HSE06 with spin–orbit coupling predicts that electrons in Mg3Si2O5(OH)4 [P31m] has a Seebeck coefficient at 300 K and a carrier concentration of 1e+18 cm⁻³ of -406 μV K⁻¹, a Seebeck coefficient at 300 K and a carrier concentration of 1e+19 cm⁻³ of -215 μV K⁻¹ and a Seebeck coefficient at 300 K and a carrier concentration of 1e+20 cm⁻³ of -69 μV K⁻¹. r²SCAN predicts that Li2CaSnS4 [I-42m, tetragonal] has an E_above_hull of 40 meV per atom, a cohesive energy (E_coh) of 3.90 eV/atom, a ρ_calc of 2.90 g/cm³ and a heat of formation with spin-orbit effects included of -1.363 eV/atom. DFT-LDA gives a neutral Zn vacancy (site 4 of 6) in MgZn6S7 [R3m, rhombohedral] (cell size N_atoms = 42) a calculated largest gap near E_F of 1.633 eV and a calculated highest occupied to lowest unoccupied eigenvalue gap of 0.000 eV. r²SCAN predicts that Ag3NbCl2F6 [C2/m, monoclinic] has a NN Nb–F separation of 1.90 Å and a NN Ag–Cl separation of 2.46 Å. r²SCAN predicts that EuNi2P4 [Fddd] has a density of electronic states at ε_F of 0.41 per eV per atom. r2SCAN+U gives Sc3CrO6 [R-3, rhombohedral] a mean net atomic charge of Sc from Bader analysis of 2.10 e, a mean net atomic charge of Cr from Bader analysis of 1.86 e and a mean net atomic charge of O from Bader analysis of -1.36 e. r²SCAN gives Fe10Si [C2/m, monoclinic] a stiffness matrix element C46 of 38.9 GPa. PET-OMat-S (machine-learned potential) gives alpha-AgGaO2 a V/N of 12.5 A^3/atom. When AgGaO2 (Pna21) is measured, the volume is 13.59 Å³/atom (293 K, diffraction). r2SCAN+rVV10 gives NbOBr3 [P-42_1m, tetragonal] an average on-site force constant of Nb of 367 N/m, an average on-site force constant of O of 226 N/m and an average on-site force constant of Br of 87 N/m. r2SCAN+U predicts that Sr3CaMnO6 [R-3c, rhombohedral] has an ab-plane hole mass of 16 mₑ and a hole effective mass along the c axis of 12 mₑ. r2SCAN+rVV10 gives amorphous Hf–Y–Ba–O (20 at.% Hf, 14.5 at.% Y, 1.8 at.% Ba and 63.6 at.% O) (remark: a learned potential made the glass) a volumetric mass density of 7.544 g/cm³, an elastic modulus (E) of 122.910 GPa, an average number of nearest neighbors per cation of 6.444, a mean bond distance of 2.228 Å and an E_form of -3.775 eV/atom. r²SCAN gives Rb3Ag2CaF9 [P-3m1, trigonal] a spacing between the uppermost valence band and the next one of like spin of 0.14 eV. r2SCAN+rVV10 gives LiMn3S4F2 [P-3m1, trigonal] a density of states N(E) averaged over approximately E_F ± 0.2 eV of 0.265 states/eV per atom, a spin polarisation of the electronic states near the Fermi level of 93.06 % and a largest local magnetic moment (spin contribution) of 4.167 μ_B. r²SCAN gives Sc12Co6Ge [Im-3, cubic] a ρ_calc of 4.53 g/cm³, a decomposition energy (negative if stable) of 63 meV per atom, a cohesive energy (E_coh) of 4.49 eV/atom and a D(E_F) of 0.41 per eV per atom. r²SCAN gives Li2ZnRhF8 [Cmmm, orthorhombic] a NN Rh–F separation of 1.89 Å, a NN Zn–F separation of 1.89 Å and a NN Li–F separation of 1.92 Å. r²SCAN gives Li4SnRuO6 [C2, monoclinic] a V/N of 9.6 A^3/atom. HSEsol gives Zr2RuGe [P2_1/m, monoclinic] a V/N of 18.3 A^3/atom. r2SCAN+rVV10 predicts that Dy6FeTe2 [P-62m, hexagonal] has a frequency-pressure slope of the highest phonon mode of 2.0 cm-1/GPa, a mode gamma of the highest-energy phonon of 0.61, a lowest Grüneisen parameter among modes from 50 cm-1 upward of 0.0 and a bulk modulus of 61 GPa. WC predicts that BaRhO3 [P6_3/mmc, hexagonal] has a heat of formation of -1.68 eV/atom. HSE06 with spin–orbit coupling predicts that ScSe2 [C2/m, monoclinic] has a Seebeck coefficient at zero doping and T = 900 K of -224 μV K⁻¹. r2SCAN+rVV10 gives Ag(001)/Li2CO3(001) (zabuyelite type) (remark: this method failed a lab check: a work of adhesion's change between two substrates) a W_sep of 0.390 J/m^2, an adhesion energy W_ad (capped at twice the metal's surface energy) of 0.392 J/m^2 and a wetting angle θ of 134 deg. r2SCAN+rVV10 gives NH4Y(C2O4)(SO4)·H2O [P2_1/c, monoclinic] a VB1–VB2 splitting of 0.00 eV. r²SCAN gives NbIrGe [Pnma, orthorhombic] a NN Ir–Ge separation of 2.45 Å and a NN Nb–Ge separation of 2.70 Å. r²SCAN gives Sc3Cu2Cd [P4/mmm, tetragonal] a CIELAB lightness L* of 70, an a* (CIELAB colour) of 3, a yellowness (b*) of 3 and a chroma (C*_ab) of 5. LAK gives C16 Zr2Ni [I4/mcm, tetragonal] a magnetic moment of 0.00 μB/atom. HSE predicts that Ba2PtCu [P2_1/m, monoclinic] has a lowest zone-centre optic mode frequency (negative when imaginary) of 35.52 cm⁻¹. r²SCAN gives CaAg4Al2 [I4/mmm, tetragonal] a Ca 3d partial density of states at the Fermi level per eV per Ca atom of 0.40, an Ag 4d partial density of states at the Fermi level per eV per Ag atom of 0.040 and an Al 3p partial density of states at the Fermi level per eV per Al atom of 0.33. PET-MAD-S 1.6 (machine-learned potential) gives Ti2Ge [I4/mcm, tetragonal] (keeping the Hf2Ge lattice) a lowest zone-centre optic mode frequency (negative when imaginary) of 89.78 cm⁻¹. GGA-PBEsol gives Zn2Cd3S3Se2 [R3m] a θ_D from the mean sound velocity of 231.8 K. r²SCAN predicts that KLiMnSe2 [I-4m2, tetragonal] has a V_zz at the Se nucleus of 6.79 ×10²¹ V/m² and a η_Q(Se) of 0.73. r²SCAN gives YbAl2S4 [Cccm] an effective mass of electrons along the crystallographic b axis of 0.48 mₑ, an a-axis electron effective mass of 0.51 mₑ and an electron mass parallel to the c-axis of 2.3 mₑ. r2SCAN+rVV10 with HSE06 band edges predicts that Fm-3m Au(110) on P61 In2Se3(10-10) (remark: this method failed a lab check: a barrier's change between two metals on one substrate) has an electron injection barrier of 0.710 eV and a hole injection barrier of 1.16 eV.